Laboratory data

K (Im-3m, 2 atoms per cell, diffraction) | measured | cell volume V 151.2 Å³, or 75.62 Å³ per atom
YVO4 (zircon, I41/amd, 24 atoms per cell, 293 K, diffraction) | measured | cell volume V 318.7 Å³, or 13.28 Å³ per atom
SbI3Cl8 (P-1, Z = 1, diffraction) | measured | cell volume V 375.4 Å³, or 31.29 Å³ per atom
EuNi2Ge2 (CeGa2Al2 (BaAl4) type, I4/mmm, Z = 2, X-ray diffraction) | measured | cell volume V 173.1 Å³, or 17.31 Å³ per atom